DFT results

## Fr2NbSCl5 (I4mm)
r²SCAN+rVV10 results
electric field gradient V$_{zz}$ at Fr: -5.76 ×10²¹ V/m²
EFG asymmetry parameter η at the Fr site: 0.07
electric field gradient V$_{zz}$ at Nb: -9.91 ×10²¹ V/m²
EFG asymmetry parameter η at the Nb site: 0.00
Nb quadrupolar coupling magnitude: 76.7 MHz
frequency of the uppermost Nb NQR line: 12.8 MHz

## SrCaFe$_{2}$As$_{2}$F$_{2}$ (P4mm)
hybrid DFT (HSE06) results
ε$_{∞}$: 50.9
refr. index: 7.14
birefringence: 6.498
sub-gap reflectivity R: 0.569
electronic contribution to the polarizability: 31.3 Å³ per formula unit

## HfIrCoAl (F-43m)
TPSS results
density of states within about 0.2 eV of the Fermi energy: 0.278 states/eV per atom
Fermi velocity averaged over the Fermi surface: 4.657 10⁵ m/s
spin polarisation of the electronic states near the Fermi level: 99.40 %
maximum site-projected spin moment: 1.033 Bohr magnetons

## Sr$_{3}$In$_{2}$P$_{4}$ (Pnnm), temperature: 600, carriers: holes, doping: 19
strained cells' stresses (r²SCAN+rVV10) results
input longitudinal modulus for the AMSET calculation: 92 GPa

## β-quartz GeO$_{2}$
r²SCAN shifted to the HSE06 gap results
n(0): 1.57
ε$_{∞}$: 2.48
optical constant n at 589 nm: 1.59
double refraction at long wavelengths: 0.006
birefringence (λ = 589 nm): 0.007
Abbe coefficient: 51
measured: GeO2 (P42/mnm): electronic permittivity 4.4 (along c); GeO2 (amorphous): refractive index 1.61 (at 587.1 nm); GeO2 (hexagonal, P3121): size of the birefringence 0.04

## BaCaHg$_{2}$F$_{8}$ (I-4m2)
DFT (r2SCAN) results
distance to the convex hull: 41 meV atom⁻¹
atomization energy per atom: 3.88 eV atom⁻¹
ρ$_{calc}$: 6.60 g cm⁻³
energy of formation including the spin-orbit interaction: -2.864 eV atom⁻¹

## Sr$_{3}$Al$_{4}$ (Immm)
DFT (r2SCAN) results
ħω_p (intraband, unscreened): 2.72 eV
lowest of the three principal unscreened plasma energies: 2.11 eV
first (lowest) plasmon energy: 11.20 eV
localized surface plasmon resonance quality factor −ε$_{1}$/ε$_{2}$ at 633 nm: 0.37
solar absorptance of an opaque sample: 49 %
visible light transmittance of a 10 nm film: 40 %

## TaV2MoO6 (R3)
r²SCAN+U results
Mo quadrupolar coupling magnitude: 0.858 MHz
frequency of the uppermost Mo NQR line: 0.257 MHz

## Rb$_{2}$TlAcF$_{8}$ (P2/m)
DFT (r2SCAN) results
distance to the convex hull: 69 meV atom⁻¹
atomization energy per atom: 4.35 eV atom⁻¹
ρ$_{calc}$: 5.77 g cm⁻³
energy of formation including the spin-orbit interaction: -3.158 eV atom⁻¹

## Sr2Ca2Bi2O (I4/mmm)
r²SCAN+rVV10 results
single-crystal elastic constant C11: 94.6 GPa
single-crystal elastic constant C12: 30.8 GPa
single-crystal elastic constant C13: 22.3 GPa
single-crystal elastic constant C33: 86.6 GPa
single-crystal elastic constant C44: 26.8 GPa
single-crystal elastic constant C66: 51.3 GPa

## C4H8ClLiO2 (P212121)
r²SCAN+SOC results
valence-band spin splitting: 1 meV
conduction-band spin splitting: 0.00 meV

## BaPd$_{3}$Ag$_{2}$ (P6/mmm)
DFT (r2SCAN) results
ħω_p,a: 3.5 eV
ω$_{p}$ (E ∥ c): 4.2 eV

## CuPt-ordered Ga2AsP (R3m), at 300 K
DFT (r2SCAN) results
median mean free path (MFP) of heat-conducting phonons: 340 nm
thermal-conductivity-weighted median phonon group velocity: 2.9 km/s
median relaxation time of heat-carrying phonons: 110 ps

## C$_{10}$H$_{12}$MnN$_{6}$O$_{2}$Se$_{2}$ (P2$_{1}$/c)
r²SCAN+rVV10 shifted to the HSE06 gap results
n(0): 1.72
ε$_{∞}$: 2.96
optical constant n at 589 nm: 1.75
double refraction at long wavelengths: 0.074
birefringence (λ = 589 nm): 0.090
Abbe coefficient: 28

## Cu$_{2}$HgGeTe$_{2}$Se$_{2}$ (C2)
r²SCAN+rVV10 results
electronic density of states N(E$_{F}$) with SO coupling: 0.01 per eV per atom

## Ga$_{2}$CrCl$_{8}$ (C2/m)
r²SCAN+U+rVV10 results
electron effective mass along the b axis: 12 m_0

## Zr$_{2}$AlB$_{2}$ (Cmmm)
DFT (r2SCAN) results
orbital-resolved DOS at E$_{F}$ for Zr 4d (eV⁻¹ per Zr atom): 0.47
orbital-resolved DOS at E$_{F}$ for Al 3p (eV⁻¹ per Al atom): 0.14
orbital-resolved DOS at E$_{F}$ for B 2p (eV⁻¹ per B atom): 0.056

## LaMnRuAs2 (I-4m2)
DFT (r2SCAN) results
average Bader volume of La: 22.4 Å^3
average Bader volume of Mn: 11.8 Å^3
average Bader volume of Ru: 19.0 Å^3
average Bader volume of As: 21.9 Å^3

## ZrCuGe$_{2}$ (P4/nmm), (001)-oriented surface
DFT (r2SCAN) results
γ$_{surf}$: 1.48 J/m2

## TiTa$_{5}$Pt$_{2}$ (P-4m2)
WC results
remark: doubtful: it includes the strain energy of another functional's geometry
enthalpy of formation: -0.48 eV atom⁻¹

## amorphous 94.2HfO$_{2}$–5.8Ta$_{2}$O$_{5}$ (mol%)
r²SCAN with HSE06's shift results
remark: a learned potential made the glass
calculated Tauc gap energy E$_{T}$: 5.013 eV
index of refraction (n) for 633 nm light: 2.112

## InSbTe$_{2}$ (R3m), holes
HSE06+SOC results
maximum PF/τ at 300 K: 12 ×10¹⁰ W/(m K² s)
maximum PF/τ at 600 K: 35 ×10¹⁰ W/(m K² s)
maximum PF/τ at 900 K: 62 ×10¹⁰ W/(m K² s)

## CaGd$_{4}$O$_{7}$ (P-1)
DFT (r2SCAN) results
average Bader volume of Ca: 12.3 Å^3
average Bader volume of Gd: 15.0 Å^3
average Bader volume of O: 15.3 Å^3

## Li$_{6}$UO$_{6}$ (R-3m), biaxial ε$_{∥}$ = +3%, (0001) plane
DSH results
calculated smallest valence-to-conduction band gap at the same k-point: 6.464 eV

## CdGeO$_{3}$ perovskite, Bi replacing Ge (Bi$_\text{Ge}$), 1 out of 8
r²SCAN+rVV10 results
calculated largest gap near E$_{F}$: 1.224 eV
calculated energy separation between the highest filled and lowest empty states: 0.000 eV

## Sc2Si4O11 (P21/c)
DFT (r2SCAN) results
net spin moment: 0.00 μB per atom

## Al$_{6}$Ge$_{5}$ (R-3c), Co replacing Al (Co$_\text{Al}$), 1 out of 24
hybrid DFT (HSE06) results
ΔE$_{sub}$: 2.02 eV

## CdRuF$_{6}$ (R-3)
DFT (r2SCAN) results
m*$_{DOS}$ (electrons): 7.4 m_0
effective density of states in the conduction band at 300 K: 5.1e+20 cm⁻³
separation between the lowest conduction band and the next one of the same spin: 0.02 eV
energy offset to the CBM of the other spin channel: 1.44 eV
m$_{h}$*: 9.5 m_0
hole density-of-states effective mass: 6.6 m_0

## LaPdPtIn$_{2}$ (P4/nmm)
DFT (r2SCAN) results
electronic density of states at the Fermi level N(E$_{F}$): 0.64 per eV per atom

## ZrHSeI (R3m)
r²SCAN+rVV10 results
distance to the convex hull: 0.0 meV atom⁻¹
atomization energy per atom: 4.26 eV atom⁻¹
ρ$_{calc}$: 5.94 g cm⁻³
energy of formation including the spin-orbit interaction: -1.137 eV atom⁻¹

## Y$_{2}$NiCu$_{3}$Ga$_{4}$ (P-4m2)
DFT (r2SCAN) results
r.m.s. band velocity at the Fermi level: 0.59 ×10⁶ m/s
logarithmic moment ω$_{ln}$ of the Eliashberg function: 12 meV
coupling-weighted RMS phonon energy: 15 meV
Eliashberg function moment 2∫ω α²F(ω) dω: 110 meV²
phonon energy at which the cumulative electron-phonon coupling λ(ω) reaches half its total: 12 meV
high-energy cut-off of the phonon spectrum: 32 meV

## IrZn$_{2}$Sb (C2/m)
r²SCAN+rVV10 results
net spin moment: 0.00 μB per atom